Task: estimate the HSE06+D3(BJ) result for Te_Se (site 4 of 5) in VMo3S3Se5 (space group P3m1) (on 1 of 15 sublattice sites).
Answer: near-Fermi-level density of states (DOS, window half-width ≈ 0.4 eV) 0.123 states/eV per atom, spin polarisation near the Fermi level 18.51 %, total magnetic moment per cell 3.178 μB and maximum local spin moment 1.187 μB

Q: What does vdW-DF-C09 give for VMnSe2 (space group P-4m2)?
A: The near-Fermi-level density of states (DOS, window half-width ≈ 0.4 eV) is 0.456 states/eV per atom and the maximum local spin moment is 2.108 μB.

Task: estimate the PBEsol result for CoAlSi (space group P4/nmm).
Answer: near-Fermi-level density of states (DOS, window half-width ≈ 0.4 eV) 0.517 states/eV per atom and highest Γ-point phonon frequency of the simulation cell 462.9 cm-1

Experiment gives NiCo (alloy, Fm-3m) an ordered moment of 1.8 μB (for Co, neutron diffuse scattering).
Q: What does mBEEF give for NiCo (space group P4/nmm)?
A: The near-Fermi-level density of states (DOS, window half-width ≈ 0.4 eV) is 0.921 states/eV per atom, the spin polarisation near the Fermi level is -71.26 % and the maximum local spin moment is 1.907 μB.

Q: What does LDA give for As_Ti (next to 10 Pd and 4 Ti) in Pd5Ti3 (space group P4/mmm) (doped with 16.7% arsenic)?
A: The near-Fermi-level density of states (DOS, window half-width ≈ 0.4 eV) is 0.790 states/eV per atom.

Q: What does HISS give for Li_W in WHfSi (space group Pnma) (on 1 of 8 sublattice sites)?
A: The near-Fermi-level density of states (DOS, window half-width ≈ 0.4 eV) is 0.267 states/eV per atom.

Task: estimate the AM05 result for CdNa6Ge2 (space group C2/m).
Answer: near-Fermi-level density of states (DOS, window half-width ≈ 0.4 eV) 0.186 states/eV per atom

Task: estimate the r2SCAN+rVV10 result for Au_Cu in CuNi3La2As4 (space group P-4m2) (on 1 of 4 sublattice sites).
Answer: near-Fermi-level density of states (DOS, window half-width ≈ 0.4 eV) 0.384 states/eV per atom